Calculated properties

Compound	Symmetry	System	Method	Cell volume per atom [A^3/atom]	lab value
trigonal SrInGaF<sub>6</sub>	P312, no. 149	-	r2SCAN	18.2	-
ReOs	Pmma	no spin	r2SCAN	14.3	-
BiCuNi2O6	P1	-	r2SCAN+U+rVV10	10.5	-
trigonal BaSi2	P-3m1	-1% uniaxial strain along [1-100]	r2SCAN	25.4	unstrained BaSi2 (P-3m1): volume = 25.20 Å³/atom (diffraction)